DFT results

According to hybrid DFT (HSE06), RbLiGaF6 (Imma) has a maximum magnitude of the atomic-sphere moment μ(F) of 0.76 Bohr magnetons.

According to DFT (r2SCAN), cubic Ca6Ge2O (Fm-3m, no. 225) (remark: has imaginary modes; without LO-TO splitting) has a highest Γ-point phonon frequency of 359 cm⁻¹.

According to r²SCAN+rVV10 with HSE06 band edges, the Fm-3m NaF(100)/Ia-3 Lu2O3(100) interface has a valence band offset (NaF relative to Lu2O3) of -3.40 eV and a conduction band offset (NaF relative to Lu2O3) of -0.283 eV.

At the DFT (r2SCAN) level, monoclinic BaGa4O7 (C2/c, no. 15) shows a bulk elastic modulus of 96 GPa.

According to hybrid DFT (HSE06), Al on Ge's site in Ca2GeO4 (Pnma) (remark: further charges may be stable) has a (1+/0) donor level above the valence band of 0.87 eV, a (1+/0) donor level below the conduction band of 4.62 eV, a (0/1-) acceptor level above the valence band of 1.37 eV and a (0/1-) acceptor level below the conduction band of 4.12 eV.

At the HSE06+D3 level, C8H10 (P21/c) (at 2 GPa) shows a volume of 7.6 Å³/atom. As measured, C8H10 (P21/c) at ambient pressure has a volume of 9.18 Å³/atom (160 K, diffraction).

According to DFT (r2SCAN), monoclinic Zr2ZnGa2 (C2/m, no. 12) has a per-atom electron population of the occupied Zr(4d) states of 3.1, a Zr 4d-band center vs. EF (occupied states) of -1.68 eV, a per-atom electron population of the occupied Zn(3d) states of 9.9, a Zn 3d-band center vs. EF (occupied states) of -7.58 eV, a per-atom electron population of the occupied Ga(4s) states of 1.2 and a Ga 4s-band center vs. EF (occupied states) of -6.86 eV.

At the DFT (r2SCAN) level, rhombohedral LuB6O9(OH)3 (R3c, no. 161) shows a per-atom electron population of the occupied Lu(5d) states of 1.1, an occupied Lu 5d band center relative to the valence band maximum of -2.98 eV, a per-atom electron population of the occupied Lu(4f) states of 14, an occupied Lu 4f band center relative to the valence band maximum of -1.41 eV, a per-atom electron population of the occupied H(1s) states of 0.3 and an occupied H 1s band center relative to the valence band maximum of -6.05 eV.

According to DFT (r2SCAN), Sr3Pt4As4 (Immm) has an average Sr Bader charge of 1.46 e, an average Pt Bader charge of -0.84 e and an average As Bader charge of -0.26 e.

At the DFT (r2SCAN) level, Ba3Pd2Ga3 (Cmcm) shows an electronic DOS at the Fermi energy of 0.68 per eV per atom.

According to DFT (r2SCAN), the Sb_Si–Pt_Si pair in diamond cubic elemental silicon (Fd-3m, no. 227) has a relative energy of the most stable configuration found at 3.85 Å separation (q = -1, closest pair set to zero) of 0.01 eV, a relative energy of the most stable configuration found at 4.52 Å separation (q = -1, closest pair set to zero) of 0.22 eV and a relative energy of the most stable configuration found at 5.45 Å separation (q = -1, closest pair set to zero) of 0.30 eV.

According to DFT (r2SCAN), trigonal VMnAs2 (P-3m1, no. 164) has a C11 of 139 GPa, a C12 of 65.2 GPa, a C13 of 58.7 GPa, a C33 of 166 GPa, a C44 of 93.8 GPa and a C14 of -2.9 GPa.